Calculations on La3BiSn4O14 [No. 166] with DFT (r2SCAN) yield an average volume per atom of 13.9 Å³/atom.
With r2SCAN+rVV10, we obtain for Ba4Ge3S9Cl2 [No. 173] an average volume per atom of 27.8 Å³/atom. When it is measured, the volume is 27.96 Å³/atom (293 K, diffraction).